Simulation summary

Within DFT (r2SCAN), the manganese palladium phosphide Mn3Pd20P6 (space group Fm-3m, #225) is found to have a volume of 14.9 Å³ per atom. Within DFT (PBEsol), the tantalum zinc silicide TaZn2Si (space group P4/mmm, #123) is found to have a volume of 14.3 Å³ per atom. Within DFT (r2SCAN), Mn4Co8Al3Ge (space group R-3m) is found to have a volume of 11.4 Å³ per atom. Ti3Pd4Au2 intermetallic (space group P-1, #2) was studied in DFT (r2SCAN), where its volume equals 15.6 Å³ per atom. Within r²SCAN+rVV10, HgCaPoTe (space group Pmmm, #47) is found to have a volume of 31.3 Å³ per atom. Within DFT (r2SCAN), HfZrCoNi (space group Amm2) (-1% biaxial strain in the (001) plane) is found to have a volume of 15.9 Å³ per atom. Within DFT (PBEsol), the silver molybdenum telluride Ag4MoTe4 (space group I-42m, #121) is found to have a volume of 28.0 Å³ per atom. the sodium vanadium oxide Na2V3O7 (space group P-3, #147) was studied in r²SCAN+U, where its volume equals 13.5 Å³ per atom. In experiments on Na2V3O7 (P31c), the volume is 13.60 Å³/atom (diffraction). Lu2Cu2In (space group P4/mbm) was studied in DFT (r2SCAN), where its volume equals 19.7 Å³ per atom. Within optB88-vdW, the yttrium iron gallium carbide YFe2Ga2C (space group P4/mmm, #123) is found to have a volume of 13.7 Å³ per atom. Hf2Ru3Al intermetallic (space group P4/mmm, #123) was studied in DFT (r2SCAN), where its volume equals 15.7 Å³ per atom. Within DFT (r2SCAN), MnBa2B2O6 (space group C2/m, #12) (ferromagnetically ordered) is found to have a volume of 12.9 Å³ per atom. Hf2TiPd2Al5 intermetallic (space group P4/mbm, #127) was studied in DFT (r2SCAN), where its volume equals 16.8 Å³ per atom. RuAl intermetallic (space group P42/mmc, #131) was studied in DFT (r2SCAN), where its volume equals 14.0 Å³ per atom. Measurements on RuAl (Pm-3m) find a volume of 13.39 Å³/atom (diffraction). Within MS-B86bl, CdPbCaO2I2 (space group Cm, #8) is found to have a volume of 26.6 Å³ per atom. Hf4Ge4SeS3 (space group I4mm, #107) was studied in DFT (PBEsol), where its volume equals 17.3 Å³ per atom. Co5In2Ni intermetallic (space group R3m, #160) was studied in DFT (PBEsol), where its volume equals 13.1 Å³ per atom. Within DFT (PBEsol), the magnesium tantalum nitride Mg2TaN3 (space group Cmc21, #36) is found to have a volume of 13.1 Å³ per atom. HfMoO5 (space group P21/c) was studied in r²SCAN+rVV10, where its volume equals 12.1 Å³ per atom. Within DFT (r2SCAN), Nb5Ir intermetallic (space group P2/m, #10) is found to have a volume of 17.2 Å³ per atom. Within DFT (r2SCAN), TlCuCrS3 (space group P21/m) is found to have a volume of 20.3 Å³ per atom. Within DFT (r2SCAN), Zr2CuGa3 intermetallic (space group Cm, #8) is found to have a volume of 16.8 Å³ per atom. Within hybrid DFT (HSE06), B1 YN is found to have a volume of 14.6 Å³ per atom. When it is measured, the volume is 14.65 Å³/atom (diffraction). alpha-Co (space group P63/mmc, #194) was studied in MEAM (force field), where its volume equals 11.1 Å³ per atom. Experiment gives it a volume of 11.07 Å³/atom (diffraction). the gold boride Au4B (space group R-3m, #166) (biaxially strained by -0.8% in the (0001) plane) was studied in DFT (r2SCAN), where its volume equals 16.2 Å³ per atom. the calcium copper oxide CaCu2O2 (space group I41/amd, #141) was studied in r²SCAN+U+rVV10, where its volume equals 12.7 Å³ per atom. the lithium tantalum oxide LiTa3O8 (space group C2/c, #15) was studied in DFT (r2SCAN), where its volume equals 11.5 Å³ per atom. In the lab, it shows a volume of 11.41 Å³/atom (diffraction). Within DFT (r2SCAN), the strontium palladium germanide SrPd6Ge4 (space group P-6m2, #187) is found to have a volume of 16.8 Å³ per atom. Within hybrid DFT (HSE06), W4ReMo3Sn4 intermetallic (space group Amm2, #38) is found to have a volume of 18.3 Å³ per atom. Cu2TlKBrCl3 (space group P1, #1) was studied in DFT (r2SCAN), where its volume equals 27.8 Å³ per atom. Within DFT (r2SCAN), Sc3RuPd2 intermetallic (space group P4/mmm, #123) is found to have a volume of 17.3 Å³ per atom. Within CHGNet 0.3.0 (machine-learned potential), rocksalt SnSe (space group Fm-3m, #225) is found to have a volume of 27.8 Å³ per atom. In the lab, it shows a volume of 27.27 Å³/atom (diffraction).